Calculated properties

We ran hybrid DFT (HSE06) on ordered Hg$_{0.25}$Zn$_{0.75}$S (Pmn2$_1$, No. 31) and found that its computed smallest direct band-gap energy E$_g$,dir is 2.41 eV. When BaZnOS (Cmcm, No. 63) is calculated with hybrid DFT (HSE06), the computed smallest direct band-gap energy E$_g$,dir is 3.76 eV and the computed SOC-corrected band gap is 3.37 eV. In the lab, it shows an optical gap of 3.9 eV (give or take 0.3, at an unstated temperature, by diffuse-reflectance spectroscopy). We ran r²SCAN+rVV10 on C$_{22}$H$_{22}$N$_4$ (P$\bar{1}$, No. 2) and found that its computed smallest direct band-gap energy E$_g$,dir is 3.31 eV. We ran hybrid DFT (HSE06) on KTl$_3$(SeO$_3$)$_2$ (P$\bar{3}$m1, No. 164) and found that its computed smallest direct band-gap energy E$_g$,dir is 4.40 eV, its computed SOC-corrected band gap is 4.04 eV and its computed lowest direct energy gap with spin–orbit effects is 4.18 eV. When KV$_3$O$_7$ (C2/m, No. 12) is calculated with hybrid DFT (HSE06), the computed smallest direct band-gap energy E$_g$,dir is 1.93 eV. When Ba6BiB3S12 (P21/c) is calculated with DFT-PBE, the computed smallest direct band-gap energy E$_g$,dir is 2.56 eV. When H$_2$SO$_5$ (Pbca, No. 61) is calculated with r²SCAN+rVV10, the computed smallest direct band-gap energy E$_g$,dir is 5.61 eV. When SrI2·2H2O (C2/c) is calculated with hybrid DFT (HSE06), the computed smallest direct band-gap energy E$_g$,dir is 4.44 eV, the computed SOC-corrected band gap is 4.16 eV and the computed lowest direct energy gap with spin–orbit effects is 4.22 eV.